Values from experiment

[experimental] ZnSiO3 (C2/c, Z = 8, diffraction): unit-cell volume = 442 Å³
[experimental] RbLi2I3O9 (P21/c, Z = 4, diffraction): unit-cell volume = 976 Å³
[experimental] ZnPSe3 (R-3, hexagonal axes, Z = 6, 295 K, powder X-ray diffraction): unit-cell volume = 682.3 Å³
[experimental] Yb2CdSe4 (Fd-3m, 56 atoms per cell, diffraction): unit-cell volume = 1532 Å³
[experimental] GdCo3Ni2 (alloy, P6/mmm, 6 atoms per cell): unit-cell volume = 84.39 Å³
[experimental] Dy (hcp, P63/mmc, 2 atoms per cell, 298 K): unit-cell volume = 63.15 Å³
[experimental] Ga3Hf (D022, I4/mmm, 8 atoms per cell): unit-cell volume = 136 Å³
[experimental] CoSn2 (C16, I4/mcm, Z = 4): unit-cell volume = 220.9 Å³
[experimental] Ce2SeF4 (R-3m, hexagonal axes, 21 atoms per cell, X-ray diffraction): unit-cell volume = 343.4 Å³
[experimental] Gd2AlGe2 (C2/c, Z = 4, diffraction): unit-cell volume = 432.4 Å³
[experimental] NaBr (rock-salt (B1), Fm-3m, 8 atoms per cell, 298 K): unit-cell volume = 211.7 Å³
[experimental] LiSn4Rh (I4/mcm, 24 atoms per cell, diffraction): unit-cell volume = 493.1 Å³
[experimental] NaC3O3 (Fddd, Z = 16, 298 K, diffraction): unit-cell volume = 1303 Å³
[experimental] H6C5N2O2 (Pbca, 120 atoms per cell, 173 K, diffraction): unit-cell volume = 1070 Å³
[experimental] Gd2B5 (P21/c, Z = 4, diffraction): unit-cell volume = 358 Å³
[experimental] MnP2H12C6O14 (P-1, 35 atoms per cell, diffraction): unit-cell volume = 343.8 Å³